Calculated properties

Gd2O2(CN2) (No. 164) was studied in r²SCAN+rVV10, where its magnetic moment equals 0.00 μB/atom. GdPt4Si2 (Cmmm) was studied in DFT (PBE), where its density ρ equals 13.88 g/cm^3, its formation energy with respect to competing phases equals 121 meV per atom, its cohesive energy equals 5.85 eV atom⁻¹ and its DOS(EF) equals 0.79 per eV per atom. Within r²SCAN+U, CsMn3O6 (No. 8) is found to have a density ρ of 4.17 g/cm^3 and a formation energy with respect to competing phases of -18 meV per atom. Within hybrid DFT (HSE06), CsCuTe4 (No. 19) is found to have a calculated E_gap of 1.64 eV. Rb2W4O13 (No. 168) (spin polarization neglected) was studied in DFT (r2SCAN), where its density ρ equals 6.57 g/cm^3 and its cohesive energy equals 6.07 eV atom⁻¹. Within GFN1-xTB (tight binding), Ge3C (No. 156) is found to have a Debye temperature ΘD from the average sound velocity of 313.2 K. CaBe2Ge2-type PrNi2As2 was studied in DFT (r2SCAN), where its density ρ equals 8.12 g/cm^3 and its DOS(EF) equals 0.36 per eV per atom. AgVO3 (No. 80) was studied in r²SCAN+U, where its ΔEf equals -1.61 eV atom⁻¹. Within DFT (PBE), zinc-blende CdS (No. 216) (at 8 GPa) is found to have a volume per atom of 23.3 Å^3/atom. Measurements on CdS (F-43m) at ambient pressure find a volume of 24.81 Å³/atom (diffraction). An ultrathin sheet of MoSeS was studied in rSCAN (remark: doubtful: it includes the strain energy of another functional's geometry), where its ΔEf equals -0.85 eV atom⁻¹. KSnP (No. 194) was studied in PET-OMAD-S (machine-learned potential) (remark: without LO-TO splitting), where its top zone-centre optical mode equals 242 cm⁻¹. CaPd2Ge2 (No. 139) was studied in DFT (r2SCAN), where its −ε′/ε″ (633 nm) equals 0.53, its R at 633 nm equals 57 % and its T_vis (daylight, 10 nm thick film) equals 47 %. TiNiP (No. 62) was studied in DFT (PBEsol), where its magnetic moment equals 0.00 μB/atom. Within r²SCAN+rVV10, MgSnO2(OH)2 (P21) is found to have a ΔEf of -1.91 eV atom⁻¹. NiAs-type PtSn (P63/mmc) (at 2 GPa) was studied in DFT-LDA, where its DOS within ~0.2 eV of EF equals 0.351 states/eV per atom and its mean magnitude of the group velocity on the Fermi surface equals 9.932 10⁵ m/s. Within DFT (PBEsol), HBO2 (No. 4) is found to have a density ρ of 2.63 g/cm^3. When HBO2 (metaborite, cubic, P-43n) is measured, the density is 2.489 g/cm³ (calculated from X-ray cell). Within HSE06+D3, RbSb4F13 (No. 87) is found to have a ΔEf of -2.39 eV atom⁻¹. Within SevenNet-l3i5+D3(BJ) (machine-learned potential), InAlO3 (No. 161) is found to have a K0 of 174 GPa. Within r²SCAN+U, BaCo2O4 (Ima2) is found to have a volume per atom of 15.2 Å^3/atom. Sc2Cu2Be15 (No. 166) was studied in DFT (r2SCAN), where its volume per atom equals 9.8 Å^3/atom. Rb2Sn2O3 (No. 199) was studied in DFT (PBE), where its density ρ equals 4.42 g/cm^3, its formation energy with respect to competing phases equals -67 meV per atom and its cohesive energy equals 3.88 eV atom⁻¹. Within DFT (PBE), Pb3CdS4 (No. 166) is found to have a volume per atom of 25.8 Å^3/atom. UCI (No. 12) (spin polarization neglected) was studied in r²SCAN+rVV10, where its ΔEf equals -0.55 eV atom⁻¹. BaCu2SnSe4 (No. 40) (spin polarization neglected) was studied in DFT (r2SCAN), where its calculated lowest direct bandgap equals 0.81 eV. In the lab, BaCu2SnSe4 (Ama2) shows a band gap of 1.72 eV (powder).